Simulation summary

Calculations on NbS2Br2 in C2/m with r2SCAN+rVV10 yield a phonon contribution to the entropy (T = 50 K) of 18.0 J/(mol K), a phonon contribution to the entropy (T = 100 K) of 53.5 J/(mol K), a phonon contribution to the entropy (T = 200 K) of 113.0 J/(mol K), a phonon contribution to the entropy (T = 298 K) of 155.5 J/(mol K), a phonon contribution to the entropy (T = 600 K) of 237.5 J/(mol K) and a phonon contribution to the entropy (T = 1000 K) of 300.0 J/(mol K).

With r2SCAN+rVV10, we obtain for ordered Sr1.5Ca0.5Sb in Immm an E_hull of 26 meV/atom, a cohesive energy Ec of 3.35 eV atom⁻¹, a total DOS at the Fermi energy of 0.21 per eV per atom, a Sommerfeld constant without mass enhancement of 1.47 mJ/(mol K²), a crystallographic density Dx of 4.23 g/cm^3 and a spin-orbit-corrected formation energy per atom of -1.079 eV atom⁻¹.

With harmonic phonons (r2SCAN+U, with PBEsol+U's Born charges), we obtain for NiCu2SiO5 in C2/m a vibrational entropy at 298 K (r2SCAN+U) of 159.3 J/(mol K), a r2SCAN+U harmonic constant-volume heat capacity at 298 K of 161.1 J/(mol K), a min ωph(q) over cell-doubling q (r2SCAN+U, < 0 if imaginary) of 57 cm⁻¹, a ratio of upper to lower edge of the lowest phonon band gap (r2SCAN+U, 1 if no gap) of 1.28, an ω_max(Γ) (r2SCAN+U, no LO-TO splitting) of 970 cm⁻¹ and a frequency of the most unstable phonon mode from r²SCAN+U (negative, or 0 if all modes are stable) of 0 cm⁻¹.

Calculations on BiSb in Pmma with r2SCAN+rVV10 yield a cohesive energy Ec of 2.66 eV atom⁻¹, a total DOS at the Fermi energy of 0.09 per eV per atom, a Sommerfeld constant without mass enhancement of 0.42 mJ/(mol K²), a crystallographic density Dx of 8.25 g/cm^3 and a spin-orbit-corrected formation energy per atom of 0.021 eV atom⁻¹. When BiSb (R-3m) is measured, the density is 8.392 g/cm³ (284.15 K, specific gravity of Bi-Sb alloy).

With r2SCAN+rVV10, we obtain for MgSrBaSbP in Cmc21 a phonon contribution to the entropy (T = 50 K) of 26.0 J/(mol K), a phonon contribution to the entropy (T = 100 K) of 72.5 J/(mol K), a phonon contribution to the entropy (T = 200 K) of 143.0 J/(mol K), a phonon contribution to the entropy (T = 298 K) of 189.0 J/(mol K), a phonon contribution to the entropy (T = 600 K) of 274.0 J/(mol K) and a phonon contribution to the entropy (T = 1000 K) of 337.0 J/(mol K).

With PBEsol+DMFT, we obtain for CoAl2 in I41/amd a γel of 5.853 mJ/(mol K²).

With r2SCAN+rVV10, we obtain for Sn2Ba2As2P in C2/m an E_hull of 81 meV/atom, a cohesive energy Ec of 3.80 eV atom⁻¹, a total DOS at the Fermi energy of 0.17 per eV per atom, a Sommerfeld constant without mass enhancement of 2.80 mJ/(mol K²), a crystallographic density Dx of 5.59 g/cm^3 and a spin-orbit-corrected formation energy per atom of -0.796 eV atom⁻¹.

With r2SCAN+rVV10, we obtain for AgVP2S6 in P2/c a phonon contribution to the entropy (T = 50 K) of 40 J/(mol K), a phonon contribution to the entropy (T = 100 K) of 100 J/(mol K), a phonon contribution to the entropy (T = 200 K) of 206 J/(mol K), a phonon contribution to the entropy (T = 298 K) of 286 J/(mol K), a phonon contribution to the entropy (T = 600 K) of 446 J/(mol K) and a phonon contribution to the entropy (T = 1000 K) of 570 J/(mol K).

Calculations on FeSc2 in P-1 with r2SCAN yield an E_hull of 108 meV/atom, a cohesive energy Ec of 4.21 eV atom⁻¹, a total DOS at the Fermi energy of 0.64 per eV per atom, a Sommerfeld constant without mass enhancement of 4.53 mJ/(mol K²) and a crystallographic density Dx of 4.07 g/cm^3.

With r2SCAN, harmonic, we obtain for Nb4Sr3O8Te in P21/m a band-edge frequency ratio f_upper/f_lower of the first phononic bandgap calculated with r2SCAN (1 if no gap exists) of 1.12, a zero-point vibrational energy (ZPVE) from the r2SCAN meta-GGA of 61.0 meV/atom and a harmonic vibrational entropy at 298 K from r2SCAN of 334 J/(mol K).

With r2SCAN, we obtain for CoMo2B2 in Immm a heat capacity at constant volume (50 K) of 7.5 J/(mol K), a heat capacity at constant volume (100 K) of 37.0 J/(mol K), a heat capacity at constant volume (200 K) of 76.0 J/(mol K), a heat capacity at constant volume (298 K) of 96.0 J/(mol K), a heat capacity at constant volume (600 K) of 116.0 J/(mol K) and a heat capacity at constant volume (1000 K) of 121.5 J/(mol K).

Calculations on La3RuSn in Pm-3m with PBEsol+DMFT yield a γel of 7.370 mJ/(mol K²).

With r2SCAN, we obtain for Ir3MnY2 in P63/mmc an E_hull of 18 meV/atom, a cohesive energy Ec of 6.28 eV atom⁻¹, a total DOS at the Fermi energy of 0.65 per eV per atom, a Sommerfeld constant without mass enhancement of 9.12 mJ/(mol K²), a crystallographic density Dx of 12.59 g/cm^3 and a spin-orbit-corrected formation energy per atom of -0.811 eV atom⁻¹.

Calculations on In8IrYb2 in P4/mmm with r2SCAN yield a phonon contribution to the entropy (T = 50 K) of 85 J/(mol K), a phonon contribution to the entropy (T = 100 K) of 218 J/(mol K), a phonon contribution to the entropy (T = 200 K) of 389 J/(mol K), a phonon contribution to the entropy (T = 298 K) of 496 J/(mol K), a phonon contribution to the entropy (T = 600 K) of 685 J/(mol K) and a phonon contribution to the entropy (T = 1000 K) of 825 J/(mol K).

Calculations on CoY2Si in Amm2 with r2SCAN yield an E_hull of 73 meV/atom, a cohesive energy Ec of 4.91 eV atom⁻¹, a total DOS at the Fermi energy of 0.65 per eV per atom, a Sommerfeld constant without mass enhancement of 6.16 mJ/(mol K²) and a crystallographic density Dx of 5.07 g/cm^3.

Calculations on IrCrF6 in R-3 with r2SCAN+U yield a phonon contribution to the entropy (T = 50 K) of 9.6 J/(mol K), a phonon contribution to the entropy (T = 100 K) of 39.2 J/(mol K), a phonon contribution to the entropy (T = 200 K) of 106.4 J/(mol K), a phonon contribution to the entropy (T = 298 K) of 164.0 J/(mol K), a phonon contribution to the entropy (T = 600 K) of 286.4 J/(mol K) and a phonon contribution to the entropy (T = 1000 K) of 384.8 J/(mol K).

With r2SCAN, we obtain for HfTi4Bi in C2/m an E_hull of 9 meV/atom, a cohesive energy Ec of 4.69 eV atom⁻¹, a total DOS at the Fermi energy of 0.64 per eV per atom, a Sommerfeld constant without mass enhancement of 9.06 mJ/(mol K²), a crystallographic density Dx of 8.30 g/cm^3 and a spin-orbit-corrected formation energy per atom of -0.104 eV atom⁻¹.

Calculations on MoEuO4 in I41/a with r2SCAN yield a heat capacity at constant volume (50 K) of 27.0 J/(mol K), a heat capacity at constant volume (100 K) of 61.2 J/(mol K), a heat capacity at constant volume (200 K) of 98.4 J/(mol K), a heat capacity at constant volume (298 K) of 117.0 J/(mol K), a heat capacity at constant volume (600 K) of 138.6 J/(mol K) and a heat capacity at constant volume (1000 K) of 145.2 J/(mol K).

With r2SCAN, we obtain for Ga7BN8 in Cm a heat capacity at constant volume (50 K) of 24 J/(mol K), a heat capacity at constant volume (100 K) of 91 J/(mol K), a heat capacity at constant volume (200 K) of 195 J/(mol K), a heat capacity at constant volume (298 K) of 269 J/(mol K), a heat capacity at constant volume (600 K) of 355 J/(mol K) and a heat capacity at constant volume (1000 K) of 382 J/(mol K).

With PBEsol+DMFT, we obtain for delafossite CoPdO2 in R-3m (under biaxial strain of +0.8% in the (10-10) plane) a γel of 1.448 mJ/(mol K²). In experiments on unstrained CoPdO2 (R-3m), the Sommerfeld coefficient is 1.28 mJ/(mol K²).

Calculations on CuNiLa2Ge4 in Amm2 with r2SCAN yield an E_hull of 0.0 meV/atom, a cohesive energy Ec of 4.74 eV atom⁻¹, a total DOS at the Fermi energy of 0.28 per eV per atom, a Sommerfeld constant without mass enhancement of 5.36 mJ/(mol K²) and a crystallographic density Dx of 7.28 g/cm^3.

Calculations on HgTl4I6 in P4/mnc with r2SCAN+rVV10 yield a phonon contribution to the entropy (T = 50 K) of 224 J/(mol K), a phonon contribution to the entropy (T = 100 K) of 392 J/(mol K), a phonon contribution to the entropy (T = 200 K) of 575 J/(mol K), a phonon contribution to the entropy (T = 298 K) of 683 J/(mol K), a phonon contribution to the entropy (T = 600 K) of 874 J/(mol K) and a phonon contribution to the entropy (T = 1000 K) of 1014 J/(mol K).

With r2SCAN+rVV10, harmonic, at constant volume, we obtain for Cs2Ca6Au2PbSb3 in P4mm (element: Cs) an isochoric heat capacity at 298 K from r2SCAN harmonic lattice dynamics of 339 J/(mol K).

With r2SCAN, we obtain for Au5Zn8 with Cu on 1 of 10 Au sites and Ga on 2 of 16 Zn sites a (V_compound − V_elements)/V_elements of -1.97 %, a formation enthalpy of -0.1588 eV/atom and an energy above the convex hull of competing phases of 0.0389 eV/atom.

Calculations on Y6GeC2Se3 in C2/m with r2SCAN yield an E_hull of 51 meV/atom, a cohesive energy Ec of 5.72 eV atom⁻¹, a total DOS at the Fermi energy of 0.09 per eV per atom, a Sommerfeld constant without mass enhancement of 2.6 mJ/(mol K²) and a crystallographic density Dx of 5.49 g/cm^3.

Calculations on Al9Co3Y2 in Cmcm with r2SCAN yield a phonon contribution to the entropy (T = 50 K) of 13 J/(mol K), a phonon contribution to the entropy (T = 100 K) of 71 J/(mol K), a phonon contribution to the entropy (T = 200 K) of 217 J/(mol K), a phonon contribution to the entropy (T = 298 K) of 332 J/(mol K), a phonon contribution to the entropy (T = 600 K) of 560 J/(mol K) and a phonon contribution to the entropy (T = 1000 K) of 734 J/(mol K).

With r2SCAN, we obtain for V6CoPd in Pm-3 an E_hull of 26 meV/atom, a cohesive energy Ec of 4.74 eV atom⁻¹, a total DOS at the Fermi energy of 0.97 per eV per atom, a Sommerfeld constant without mass enhancement of 18.24 mJ/(mol K²) and a crystallographic density Dx of 7.51 g/cm^3.

Calculations on AlIr5Sc2B2 in P4/mbm with r2SCAN yield an E_hull of 0.0 meV/atom, a cohesive energy Ec of 6.97 eV atom⁻¹, a total DOS at the Fermi energy of 0.09 per eV per atom, a Sommerfeld constant without mass enhancement of 2.1 mJ/(mol K²), a crystallographic density Dx of 13.78 g/cm^3 and a spin-orbit-corrected formation energy per atom of -0.982 eV atom⁻¹.

With r2SCAN, we obtain for Zn3Au2RhZr3 in P-62m an E_hull of 47 meV/atom, a cohesive energy Ec of 4.31 eV atom⁻¹, a total DOS at the Fermi energy of 0.55 per eV per atom, a Sommerfeld constant without mass enhancement of 11.70 mJ/(mol K²), a crystallographic density Dx of 10.2 g/cm^3 and a spin-orbit-corrected formation energy per atom of -0.578 eV atom⁻¹.

Calculations on Co2Pd in Pnma with r2SCAN yield an E_hull of 68 meV/atom, a cohesive energy Ec of 4.46 eV atom⁻¹, a total DOS at the Fermi energy of 0.58 per eV per atom, a Sommerfeld constant without mass enhancement of 4.11 mJ/(mol K²) and a crystallographic density Dx of 10.1 g/cm^3.

Calculations on CdHg2S3 in Cc with r2SCAN+rVV10 yield a heat capacity at constant volume (50 K) of 62.4 J/(mol K), a heat capacity at constant volume (100 K) of 96.6 J/(mol K), a heat capacity at constant volume (200 K) of 130.2 J/(mol K), a heat capacity at constant volume (298 K) of 139.8 J/(mol K), a heat capacity at constant volume (600 K) of 147.0 J/(mol K) and a heat capacity at constant volume (1000 K) of 148.8 J/(mol K).

Calculations on IrTe5 in C2/m with r2SCAN+rVV10 yield an E_hull of 65 meV/atom, a cohesive energy Ec of 3.48 eV atom⁻¹, a total DOS at the Fermi energy of 0.49 per eV per atom, a Sommerfeld constant without mass enhancement of 6.90 mJ/(mol K²), a crystallographic density Dx of 8.15 g/cm^3 and a spin-orbit-corrected formation energy per atom of -0.117 eV atom⁻¹.